Simulation summary

Formula  Space group  System  Theory  Remark  Result  observed
rhombohedral Co₃Te₈  R3̄  -  r2SCAN meta-GGA  -  theoretical density 7.70 g/cm^3; energy above the convex hull of competing phases 39 meV/atom; E_coh per atom 3.04 eV/atom; total density of states (TDOS) at EF 0.18 per eV per atom  -
orthorhombic FFeO  Ama2  -  r2SCAN+U  -  enthalpy of formation -2.1 eV/atom  -
monoclinic Ni₅P₄Ta₃  Pm  -  r2SCAN meta-GGA  -  theoretical density 10.73 g/cm^3; energy above the convex hull of competing phases 27 meV/atom; E_coh per atom 5.77 eV/atom; total density of states (TDOS) at EF 0.55 per eV per atom  -
cubic Cu₂ScY  Fm3̄m  -  DFT (PBEsol)  doubtful  αV/3 (300 K) 13.68 ppm/K  -
orthorhombic O₂PbSn  Imma  -  r2SCAN+rVV10  -  theoretical density 7.97 g/cm^3; energy above the convex hull of competing phases 97 meV/atom; E_coh per atom 4.43 eV/atom  -
CuFe2Sn2O6(OH)4  P21/c  -  PBE0  -  V/N 9 Å3/atom  -
rock-salt AsTh  -  -  r2SCAN meta-GGA  -  electron-phonon resistivity at 300 K 17 μΩ cm  -
monoclinic Cl₄NaY  P2/c  -  r2SCAN+rVV10  -  V/N 27 Å3/atom  -
BeAl2S4  Pnma  -  r2SCANh  -  calculated band-gap energy 3.4 eV  -
monoclinic CI₅Y₄  C2/m  -  r2SCAN+rVV10  -  enthalpy of formation -1.3 eV/atom  -
monoclinic As₂F₃Mn₂Ta  C2  -  PBE0  -  largest atomic magnetic moment 3.99 Bohr magnetons; saturation magnetisation μ_0M_s 0.00 T; E(lowest non-FM order) − E(FM) -28 meV per magnetic atom  -
B2 AlRu  Pm3̄m  -0.8% strain applied along the [110] axis  SevenNet-l3i5 (machine-learned potential)  -  strain energy per atom 0.434 meV/atom; uniaxial stress (tension positive) -1.286 GPa  -
Cs2BeSiS4  C2  -  r2SCAN+rVV10  -  enthalpy of formation -1.3 eV/atom  -
cubic Be₂C  Fm3̄m  -  DFT (PBEsol)  -  lowest zone-centre optic mode frequency (negative when imaginary) 652.8 cm^-1; mean κ_lat (T = 300 K) 111.4 W/m·K; mean κ_lat of the monoisotopic crystal at T = 300 K 112.9 W/m·K  thermal conductivity 21 W/(m K) (CaF2 type)
tetragonal Mg₃NiPt₂Sn₃  I4̄m2  -  DFT-LDA  -  net magnetization 0.0 μ_B/atom  -
trigonal CN₂Ti₂V  P3m1  -  r2SCAN meta-GGA  -  electronic density of states near the Fermi level (within about 0.2 eV) 0.440 states/eV per atom  -
spinel CoO₄Rh₂  -  +2% (001) biaxial strain  BLYP  -  max. atomic spin moment ms 2.242 Bohr magnetons  CoO4Rh2 (Fd-3m): ordered moment 3.11 μB (for Co, at 4 K, by neutron diffraction, on a powder)
rock-salt ZnO  Fm-3m  -  HSE06@PBE  -  calculated band-gap energy 2.7 eV  ZnO (P63mc): band gap 3.34 eV
orthorhombic BiBrCdO₂  Cmcm  -  r2SCAN+rVV10  -  V/N 19 Å3/atom  -
BaPbF6  R-3  -  r2SCAN meta-GGA  -  net magnetization 0.0 μ_B/atom  -
rock-salt TaC  Fm-3m  -  PET-OMAD-S (machine-learned potential)  -  VRH shear modulus G 156.3 GPa; modulus of elasticity (Hill average) 400.9 GPa; elastic constant C11 663.2 GPa; elastic constant C12 129.3 GPa; elastic constant C44 107.5 GPa; maximum zone-centre vibrational frequency of the computational cell 639.8 cm^-1  shear modulus 220 GPa (B1, 300 K), Young's modulus 560 GPa, C11 550 GPa (B1, single crystal, neutron data), C12 150 GPa (B1, single crystal, neutron data), C44 153 GPa (B1, single crystal, ultrasonics)
orthorhombic ordered As₂S₂Te₀.₅Se₀.₅  Imm2  +3% strain along the [100] axis, no transverse cell relaxation  r2SCAN+D3(BJ)  -  strain energy per atom 5.417 meV/atom; uniaxial stress (tension positive) 2.010 GPa  -
GeCl2  P41212  -  rev-vdW-DF2  -  enthalpy of formation -0.9 eV/atom  -
hexagonal CaPbZn  P6₃mc  -  anisotropic Eliashberg theory in PBEsol  -  anisotropic Eliashberg Tc 0.0 K  -